Calculated properties

Within r²SCAN, L21 InTiAu2 is found to have an energy above hull (E_hull) of 79 meV atom⁻¹, a cohesive energy of the solid of 3.82 eV per atom, a total density of states (TDOS) at EF of 0.38 per eV per atom, a bare linear specific-heat coefficient γb of 3.56 mJ/(mol K²), a D_calc of 12.78 g cm⁻³ and a formation energy E_f calculated with spin–orbit coupling (SOC) of -0.359 eV per atom.

Within r²SCAN, K2BeO2 in P21/c is found to have a molar heat capacity at constant volume at 50 K of 27.0 J/(mol K), a molar heat capacity at constant volume at 100 K of 57.5 J/(mol K), a molar heat capacity at constant volume at 200 K of 83.0 J/(mol K), a molar heat capacity at constant volume at 298 K of 96.5 J/(mol K), a molar heat capacity at constant volume at 600 K of 114.0 J/(mol K) and a molar heat capacity at constant volume at 1000 K of 120.5 J/(mol K).

Within r²SCAN, SnCo5Sc2Si2 in P4/mbm is found to have an energy above hull (E_hull) of 84 meV atom⁻¹, a cohesive energy of the solid of 4.85 eV per atom, a total density of states (TDOS) at EF of 0.33 per eV per atom, a bare linear specific-heat coefficient γb of 7.7 mJ/(mol K²), a D_calc of 6.75 g cm⁻³ and a formation energy E_f calculated with spin–orbit coupling (SOC) of -0.422 eV per atom.

Hg4Pd in Im-3m was studied in r²SCAN, where its energy above hull (E_hull) equals 0.0 meV atom⁻¹, its cohesive energy of the solid equals 1.32 eV per atom, its total density of states (TDOS) at EF equals 0.23 per eV per atom, its bare linear specific-heat coefficient γb equals 2.70 mJ/(mol K²), its D_calc equals 12.17 g cm⁻³ and its formation energy E_f calculated with spin–orbit coupling (SOC) equals -0.151 eV per atom.

Within r²SCAN, platinum monogermanide (PtGe) in C2/m is found to have an energy above hull (E_hull) of 100 meV atom⁻¹, a cohesive energy of the solid of 5.15 eV per atom, a total density of states (TDOS) at EF of 0.31 per eV per atom, a bare linear specific-heat coefficient γb of 1.48 mJ/(mol K²), a D_calc of 13.1 g cm⁻³ and a formation energy E_f calculated with spin–orbit coupling (SOC) of -0.339 eV per atom. Experiment gives PtGe (Pnma) a Sommerfeld coefficient of 1.39 mJ/(mol K²) (below 6 K, from the heat capacity, on a polycrystal) and a formation enthalpy of -90.79 kJ/mol (direct synthesis calorimetry).

Sn3Ga3Y2 in Pmmm was studied in r²SCAN, where its energy above hull (E_hull) equals 89 meV atom⁻¹, its cohesive energy of the solid equals 3.78 eV per atom, its total density of states (TDOS) at EF equals 0.42 per eV per atom, its bare linear specific-heat coefficient γb equals 7.84 mJ/(mol K²), its D_calc equals 6.82 g cm⁻³ and its formation energy E_f calculated with spin–orbit coupling (SOC) equals -0.467 eV per atom.

Within r²SCAN, B2 PdCu in Pm-3m is found to have an energy above hull (E_hull) of 0.0 meV atom⁻¹, a cohesive energy of the solid of 4.12 eV per atom, a total density of states (TDOS) at EF of 0.55 per eV per atom, a bare linear specific-heat coefficient γb of 2.62 mJ/(mol K²) and a D_calc of 10.67 g cm⁻³.

Ga4Pd2Sr3 in C2/m was studied in r²SCAN, where its energy above hull (E_hull) equals 46 meV atom⁻¹, its cohesive energy of the solid equals 3.41 eV per atom, its total density of states (TDOS) at EF equals 0.56 per eV per atom, its bare linear specific-heat coefficient γb equals 11.79 mJ/(mol K²) and its D_calc equals 5.61 g cm⁻³.

Zn3Y2Si in Pmm2 was studied in r²SCAN, where its energy above hull (E_hull) equals 28 meV atom⁻¹, its cohesive energy of the solid equals 3.45 eV per atom, its total density of states (TDOS) at EF equals 0.53 per eV per atom, its bare linear specific-heat coefficient γb equals 7.50 mJ/(mol K²) and its D_calc equals 5.57 g cm⁻³.

Within r²SCAN, Zn4CaGe3 in P4/mmm is found to have an energy above hull (E_hull) of 62 meV atom⁻¹, a cohesive energy of the solid of 2.65 eV per atom, a total density of states (TDOS) at EF of 0.17 per eV per atom, a bare linear specific-heat coefficient γb of 3.20 mJ/(mol K²) and a D_calc of 5.79 g cm⁻³.

Within r²SCAN, Pd4PtZn5 in P4/mmm is found to have an energy above hull (E_hull) of 3 meV atom⁻¹, a cohesive energy of the solid of 3.55 eV per atom, a total density of states (TDOS) at EF of 0.20 per eV per atom, a bare linear specific-heat coefficient γb of 4.7 mJ/(mol K²), a D_calc of 11.27 g cm⁻³ and a formation energy E_f calculated with spin–orbit coupling (SOC) of -0.596 eV per atom.

Within r²SCAN, GaRh5Ti6 in Immm is found to have an energy above hull (E_hull) of 65 meV atom⁻¹, a cohesive energy of the solid of 5.57 eV per atom, a total density of states (TDOS) at EF of 0.85 per eV per atom, a bare linear specific-heat coefficient γb of 24.1 mJ/(mol K²) and a D_calc of 8.13 g cm⁻³.

Within r²SCAN, CuIrLa2 in P21/m is found to have an energy above hull (E_hull) of 1 meV atom⁻¹, a cohesive energy of the solid of 5.26 eV per atom, a total density of states (TDOS) at EF of 0.74 per eV per atom, a bare linear specific-heat coefficient γb of 7.00 mJ/(mol K²), a D_calc of 9.06 g cm⁻³ and a formation energy E_f calculated with spin–orbit coupling (SOC) of -0.530 eV per atom.

InY4N3 in P63/mmc was studied in r²SCAN, harmonic, where its upper bound over lower bound of the lowest forbidden phonon frequency range (DFT-r2SCAN, 1 if there is none) equals 1.1, its zero-point energy (ZPE) calculated with r2SCAN equals 46.7 meV atom⁻¹ and its phonon entropy at 298 K calculated with r2SCAN equals 210.4 J/(mol K).

K3ZrIr2O9 in P63/mmc was studied in r²SCAN, where its energy above hull (E_hull) equals 11 meV atom⁻¹, its cohesive energy of the solid equals 4.98 eV per atom, its total density of states (TDOS) at EF equals 0.40 per eV per atom, its bare linear specific-heat coefficient γb equals 14.2 mJ/(mol K²), its D_calc equals 5.96 g cm⁻³ and its formation energy E_f calculated with spin–orbit coupling (SOC) equals -1.788 eV per atom.

Within PBEsol, NaCl-type calcium selenide (CaSe) is found to have an isotropically averaged linear thermal expansion coefficient (TEC) at room temperature of 14.64 ppm/K, a mode-averaged Grüneisen parameter at room temperature of 1.467, an isobaric heat capacity Cp at room temperature of 48.48 J/(mol K) and a S(298.15 K) of 69.68 J/(mol K). When it is measured, the heat capacity is 48.1 J/(mol K) (B1, 298.15 K) and the standard entropy is 67 J/(mol K) (B1, 298.15 K).

Within r²SCAN, Y2PSe in Pmmn is found to have an energy above hull (E_hull) of 10 meV atom⁻¹, a cohesive energy of the solid of 5.58 eV per atom, a total density of states (TDOS) at EF of 0.27 per eV per atom, a bare linear specific-heat coefficient γb of 2.56 mJ/(mol K²) and a D_calc of 5.09 g cm⁻³.

Within PET-OMAD-S (machine-learned potential), dihafnium sulfide (Hf2S) in P63/mmc is found to have a min. optical phonon freq. at Γ (imag. as negative) of 69.97 1/cm, an isotropically averaged linear thermal expansion coefficient (TEC) at room temperature of 8.195 ppm/K, a linear thermal expansivity normal to the c-axis at room temperature of 5.901 ppm/K, a linear thermal expansion coefficient parallel to the c axis at room temperature of 12.78 ppm/K, a mode-averaged Grüneisen parameter at room temperature of 1.464 and an isobaric heat capacity Cp at room temperature of 70.56 J/(mol K).

Within r²SCAN+rVV10, Sn2KP2 in R-3m is found to have an energy above hull (E_hull) of 0.0 meV atom⁻¹, a cohesive energy of the solid of 3.32 eV per atom, a total density of states (TDOS) at EF of 0.29 per eV per atom, a bare linear specific-heat coefficient γb of 3.45 mJ/(mol K²), a D_calc of 4.33 g cm⁻³ and a formation energy E_f calculated with spin–orbit coupling (SOC) of -0.330 eV per atom.

Within r²SCAN+rVV10, Rb2U3Po6 in C2/m is found to have an energy above hull (E_hull) of 23 meV atom⁻¹, a cohesive energy of the solid of 4.00 eV per atom, a total density of states (TDOS) at EF of 0.43 per eV per atom, a bare linear specific-heat coefficient γb of 11.1 mJ/(mol K²), a D_calc of 7.46 g cm⁻³ and a formation energy E_f calculated with spin–orbit coupling (SOC) of -0.778 eV per atom.

C4H6CoO6 in P21/c was studied in r²SCAN+U+rVV10, where its vibrational entropy S_vib at T = 50 K equals 15 J/(mol K), its vibrational entropy S_vib at T = 100 K equals 56 J/(mol K), its vibrational entropy S_vib at T = 200 K equals 134 J/(mol K), its vibrational entropy S_vib at T = 298 K equals 199 J/(mol K), its vibrational entropy S_vib at T = 600 K equals 362 J/(mol K) and its vibrational entropy S_vib at T = 1000 K equals 524 J/(mol K).

NiScLaP2 in P63mc was studied in PBEsol+DMFT, where its Sommerfeld parameter γ equals 1.185 mJ/(mol K²).

Within r²SCAN, InAuSc2 in P4/mmm is found to have an energy above hull (E_hull) of 24 meV atom⁻¹, a cohesive energy of the solid of 4.16 eV per atom, a total density of states (TDOS) at EF of 0.66 per eV per atom, a bare linear specific-heat coefficient γb of 6.16 mJ/(mol K²), a D_calc of 7.96 g cm⁻³ and a formation energy E_f calculated with spin–orbit coupling (SOC) of -0.712 eV per atom.

TaCoTe4 in Pmn21 was studied in r²SCAN+rVV10, where its energy above hull (E_hull) equals 9 meV atom⁻¹, its cohesive energy of the solid equals 4.19 eV per atom, its total density of states (TDOS) at EF equals 0.14 per eV per atom, its bare linear specific-heat coefficient γb equals 1.98 mJ/(mol K²), its D_calc equals 8.14 g cm⁻³ and its formation energy E_f calculated with spin–orbit coupling (SOC) equals -0.298 eV per atom.

Within PBEsol+DMFT, Ba2RuAgC in P4/mmm is found to have a Sommerfeld parameter γ of 8.790 mJ/(mol K²).

Ni5Cu in P-6m2 (+1.5% biaxial strain in the (0001) plane) was studied in PBEsol+DMFT, where its Sommerfeld parameter γ equals 136.26 mJ/(mol K²).

Within r²SCAN, BaPtS2O8 in C2/m is found to have a molar heat capacity at constant volume at 50 K of 56 J/(mol K), a molar heat capacity at constant volume at 100 K of 103 J/(mol K), a molar heat capacity at constant volume at 200 K of 160 J/(mol K), a molar heat capacity at constant volume at 298 K of 198 J/(mol K), a molar heat capacity at constant volume at 600 K of 258 J/(mol K) and a molar heat capacity at constant volume at 1000 K of 282 J/(mol K).

Within r²SCAN+U, sarcopside-type nickel(II) phosphate (Ni3(PO4)2) is found to have a molar heat capacity at constant volume at 50 K of 22 J/(mol K), a molar heat capacity at constant volume at 100 K of 79 J/(mol K), a molar heat capacity at constant volume at 200 K of 166 J/(mol K), a molar heat capacity at constant volume at 298 K of 216 J/(mol K), a molar heat capacity at constant volume at 600 K of 283 J/(mol K) and a molar heat capacity at constant volume at 1000 K of 308 J/(mol K).

AuBa in Cmcm was studied in r²SCAN, where its energy above hull (E_hull) equals 0.0 meV atom⁻¹, its cohesive energy of the solid equals 3.52 eV per atom, its total density of states (TDOS) at EF equals 0.74 per eV per atom, its bare linear specific-heat coefficient γb equals 3.48 mJ/(mol K²), its D_calc equals 8.23 g cm⁻³ and its formation energy E_f calculated with spin–orbit coupling (SOC) equals -0.777 eV per atom.

RhTbSr3O6 in R-3c was studied in r²SCAN, where its molar heat capacity at constant volume at 50 K equals 41 J/(mol K), its molar heat capacity at constant volume at 100 K equals 109 J/(mol K), its molar heat capacity at constant volume at 200 K equals 191 J/(mol K), its molar heat capacity at constant volume at 298 K equals 229 J/(mol K), its molar heat capacity at constant volume at 600 K equals 261 J/(mol K) and its molar heat capacity at constant volume at 1000 K equals 270 J/(mol K).

Ga3Ir4MgLa2 in P-4m2 was studied in r²SCAN, where its energy above hull (E_hull) equals 0.0 meV atom⁻¹, its cohesive energy of the solid equals 5.43 eV per atom, its total density of states (TDOS) at EF equals 0.41 per eV per atom, its bare linear specific-heat coefficient γb equals 9.8 mJ/(mol K²), its D_calc equals 11.08 g cm⁻³ and its formation energy E_f calculated with spin–orbit coupling (SOC) equals -0.747 eV per atom.

Ag3PdF8 in C222 was studied in r²SCAN, where its energy above hull (E_hull) equals 83 meV atom⁻¹, its cohesive energy of the solid equals 2.97 eV per atom, its total density of states (TDOS) at EF equals 0.47 per eV per atom, its bare linear specific-heat coefficient γb equals 13.3 mJ/(mol K²) and its D_calc equals 4.68 g cm⁻³.